Simulation summary

Formula  Space group  Case  experiment  Functional  Remark  Result
half-Heusler SnPtZr  -  [001] axis strained by +3%, remaining dimensions unchanged  -  DFT (PBEsol)  -  E(ε) − E(0) 11.99 meV per atom; longitudinal stress in uniaxial tension (+) or compression (−) 6.229 GPa
NbMoVCrC2  P4mm  -  -  optB88-vdW  -  V/N 11.7 Å³/atom
Mn3TaHf2  No. 194  -  -  DFT (PBEsol)  -  net magnetization 0.00 μB per atom
C2H5N3O4S2  No. 19  -  volume 10.85 Å³/atom (120 K, diffraction)  r²SCAN+rVV10  -  V/N 10.5 Å³/atom
IrNa2Br6  No. 162  -  -  r²SCAN+rVV10  -  shortest Ir–Br distance 2.49 Å; shortest Na–Br distance 2.89 Å
antifluorite Na2S  Fm-3m  -  -  SCAN  -  elastic stiffness coefficient c33 60.8 GPa
monoclinic TaAs2(20-1)/layered antiperovskite Na4OI2(001)  -  -  -  r²SCAN+rVV10  -  shortest nearest-neighbour distance across the interface 3.56 Å; interface dipole potential 0.91 eV
Ti2MnO6  No. 58  -  -  r²SCAN+U  -  heat of formation -2.80 eV/atom
La2RuIrGe4  Amm2  -  -  r2SCAN meta-GGA  -  spectral width of the hyperbolic regime 0.00 eV; average interband ε₂ between 800 and 2500 nm 27
UNa2O3 (010)  No. 12  10.2-Å-thick slab  -  DFT (PBEsol)  -  specific surface energy 1.15 J m⁻²
CuNiScY  No. 38  -  -  r2SCAN meta-GGA  -  interband ε2 at 0.5 eV 67; interband ε2 at 0.75 eV 55; interband ε2 at 1 eV 33; interband ε2 at 1.25 eV 25; interband ε2 at 1.5 eV 20; interband ε2 at 2 eV 16
BeZn3O4 (100)  No. 31  O termination above 2 Zn, from the bulk band edges  -  HSE06 hybrid DFT  -  conduction band minimum below the vacuum level 3.41 eV
Ba3V2O18P4  No. 2  N-on-O substitution, on the 2i (0.05, 0.48, 0.13) site  -  r²SCAN with HSE06 band edges  -  number of unpaired electrons in the +3 charge state 0.00; number of unpaired electrons in the +2 charge state 1; number of unpaired electrons in the +1 charge state 0.00; number of unpaired electrons in the 0 charge state 1; number of unpaired electrons in the -1 charge state 0.00
In2Au4Ag3  No. 12  -  -  r2SCAN meta-GGA  -  free-carrier plasma frequency 7.83 eV; Fermi velocity vF (rms) 12.3 ×10⁵ m/s; electrical resistivity times electron MFP 10.1 ×10⁻¹⁶ Ω m²; min. plasma freq. 7.41 eV; Drude plasma energy (maximum over directions) 8.39 eV; resistivity–mean free path product along the best axis 8.75 ×10⁻¹⁶ Ω m²
orthorhombic ScLaO3  No. 62  r²SCAN-relaxed geometry  band gap 6.0 eV (onset of optical conductivity)  CAM-B3LYP  -  calculated smallest direct band-gap energy Eg,dir 9.08 eV
Cd2SrAs2O8  No. 148  -  -  r²SCAN+D3(BJ)  -  direction-averaged optical dielectric constant 3.684; direction-averaged n(0) 1.919; refractive index difference ne − no 0.002
K2PbO6H6  No. 148  -  -  r2SCAN meta-GGA  -  maximum polar-mode LO frequency ωLO 3521 cm-1
Ir(111)–Si3N4(0001) (β-silicon nitride type) interface  -  -  -  r²SCAN+rVV10 with HSE06 band edges  -  n-type Schottky barrier height 4.18 eV
BiCaBa2O6  No. 148  -  -  r2SCAN meta-GGA  -  2p orbital population per O atom (occupied states) 5.1; normalized first moment of the occupied O 2p projected density of states about EF -1.29 eV
AlZr2C  No. 166  -  -  r2SCAN meta-GGA  -  median phonon energy weighted by contribution to the resistivity at 77 K 9.3 meV
UScRb2Se4  No. 10  -  -  r²SCAN+rVV10  -  μ_0M_s 0.15 T; P(EF) 99 %
In2Zn2Ag2Se5S  No. 1  -  -  r2SCAN meta-GGA  -  density 5.430 g/cc; mean NN distance 2.470 Å; unit-cell parameter a 7.213 Å; cell length b 7.235 Å; cell length c 7.249 Å; mean interatomic distance between sulfur and its 4 nearest neighbouring atoms 2.444 Å
MnCuLa2O6  No. 12  -  -  r²SCAN+U  -  stiffness matrix element C46 -26.9 GPa
Sn2Pt9Rh  No. 123  -  -  r²SCAN+SOC  -  MAE/V -2.09 MJ/m³; E_MCA -2.5 meV per magnetic atom; μ₀M_spin 0.19 T
Sn2Au4Ag3  No. 2  -  -  r2SCAN meta-GGA  -  bare conduction-electron plasma energy Ep 6.11 eV; smallest principal value of unscreened ħω_p 5.74 eV; plasmonic quality factor −ε1/ε2 at 633 nm 0.93; solar absorptance of an opaque sample 26 %; luminous transmittance T_lum for a 10 nm thin film 24 %; spectral width of the hyperbolic regime 0.00 eV
C16H18BrNO4  No. 4  -  -  r²SCAN+rVV10  -  energy above the convex hull 297 meV per atom; E_coh 4.74 eV/atom; density 1.58 g/cc
Rh(111)–wolframite-type ZnWO4(010) interface  -  -  -  r²SCAN+rVV10  this method failed a lab check: a work of adhesion's change between two substrates  work of separation W_sep 1.22 J m⁻²; min(W_sep, 2γ_metal) 1.22 J m⁻²; wetting angle 123 °
Ba6TlTe2I3  No. 12  -  -  r²SCAN+rVV10  -  product of resistivity and electron mean free path along the least favourable axis 227 ×10⁻¹⁶ Ω m²
Fe13Ir3  P4/mmm  -  -  r2SCAN meta-GGA  -  Ir spin moment magnitude (with SOC) 0.74 μB; net μ_spin (SOC) 38.72 μB per formula unit
InRuLa2C  No. 123  -  -  r2SCAN meta-GGA  -  5d orbital population per La atom (occupied states) 2.1; normalized first moment of the occupied La 5d projected density of states about EF -2.28 eV; 4f orbital population per La atom (occupied states) 0.2; normalized first moment of the occupied La 4f projected density of states about EF -1.59 eV; 4d orbital population per Ru atom (occupied states) 7.1; normalized first moment of the occupied Ru 4d projected density of states about EF -2.26 eV
SrMgAgGa2  Imm2  -  -  r2SCAN meta-GGA  -  stiffness matrix element C44 32.7 GPa; stiffness matrix element C55 30.3 GPa; stiffness matrix element C66 26.2 GPa
amorphous Sb0.54Te0.46  -  -  -  r²SCAN+rVV10  a learned potential made the glass  density 5.96 g/cc